compound; space group; system; experimental value; method; remark; result
hexagonal LiO; -; substitutional Ag impurity at the Li site (site 2 of 2), site fraction 1/16; undoped LiO (P63/mmc): optical gap = 3.0 eV (powder, 295 K, UV/Vis diffuse reflectance); PBEsol; -; "computed widest gap near the Fermi level 1.163 eV; computed gap between filled and empty levels 1.163 eV"
ordered Ta₁.₅Nb₀.₅W; P4/mmm; -; -; PET-OMat-S (machine-learned potential); -; volume 17.5 Å³ per atom
Na₂PbReCl₈; P2/m; -; -; r2SCAN+rVV10; -; "electron density of states mass 11 m_e; effective density of conduction states at 300 K 9.3e+20 per cm³; distance to the next conduction band of its spin 0.12 eV; hole mass 0.91 m_e; hole density of states mass 2.7 m_e; effective density of valence states at 300 K 1.1e+20 per cm³"
Y₃ZnAl₃Si₂; P6̄2m; -; -; r2SCAN; -; "mean Bader basin volume (Y) 15.8 Å³; mean Bader basin volume (Zn) 21.9 Å³; mean Bader basin volume (Al) 15.7 Å³; mean Bader basin volume (Si) 29.7 Å³"
V₃Ru₄Si; R3̄m; -; -; r2SCAN; -; "largest atomic moment 0.91 μB; magnetisation 0.19 T; size of the spin polarisation at Fermi level 56 %; lead of parallel spins over the best other order 12 meV per magnetic atom"
PbIn₂UCl₈; P2/m; -; -; r2SCAN+rVV10; -; "energy above hull 96 meV/atom; cohesive energy 3.63 eV/atom; density 4.27 g/cm³; formation energy with spin-orbit coupling -1.526 eV/atom"
ordered AgAlS₀.₅Se₁.₅; C2; -; -; r2SCAN; -; "lowest optical phonon at the zone centre (negative if imaginary) 26.16 cm⁻¹; mean electronic relative permittivity 5.898; long-wavelength refractive index (mean over directions) 2.429"
La₃Pd₇Ge₄; C2/m; -; -; r2SCAN; -; "states at the Fermi level per eV per atom of its element (La 5d) 0.58; states at the Fermi level per eV per atom of its element (La 4f) 0.069; states at the Fermi level per eV per atom of its element (Pd 4d) 0.26; states at the Fermi level per eV per atom of its element (Ge 4s) 0.034; states at the Fermi level per eV per atom of its element (Ge 4p) 0.57"
Au₅In₄Ge; P1; -; -; r2SCAN; -; "states at the Fermi level per eV per atom of its element (Au 5d) 0.079; states at the Fermi level per eV per atom of its element (In 5s) 0.13; states at the Fermi level per eV per atom of its element (In 5p) 0.33; states at the Fermi level per eV per atom of its element (Ge 4s) 0.062; states at the Fermi level per eV per atom of its element (Ge 4p) 0.47"
ZnAl₂Se₃S; P1; -; -; r2SCAN; -; "powder d 10.4 pm/V; largest d with pump and harmonic polarised alike 15.1 pm/V; Miller ratio 0.122 pm/V"
Bi₂Sn₃S₈; C2/m; -; -; r2SCAN+rVV10; "has imaginary modes; may be too low, without LO-TO splitting"; highest phonon frequency 332 cm-1
Tl₂HgSnSe₄; I4̄2m; -; density = 7.7871 g/cm³ (tetragonal, X-ray density); r2SCAN+rVV10; -; "density 7.76 g/cm³; energy above competing phases -14 meV/atom; cohesive energy 2.90 eV/atom"
Ta₃O₆N(010) slab; Cm; outermost layer Ta₃O₆N, subsurface Ta₃O₆N, from the bulk band edges; -; r2SCAN; -; surface electron affinity 4.51 eV
CaAg₂(O₂)Br₂; C2/m; -; -; r2SCAN+rVV10; -; "density 5.53 g/cm³; energy above competing phases 139 meV/atom; cohesive energy 3.52 eV/atom"
PdNiGe; P4/nmm; uniaxially strained by +1% along [110]; -; r2SCAN; without LO-TO splitting; highest zone-center phonon frequency 292 cm⁻¹
Y₂Be₂FeSi₂O₁₀; P2₁/c; absolute temperature 600 K; -; r2SCAN+U; -; "lattice thermal conductivity 3.5 W/(m K); isotopically pure lattice thermal conductivity 3.5 W/(m K); lattice thermal conductivity in 100 nm grains 3.0 W/(m K); lattice thermal diffusivity 1.0 mm²/s; isochoric heat capacity 3.48 MJ/(m³ K); heat capacity weighted anharmonic linewidth percent of frequency 3.2"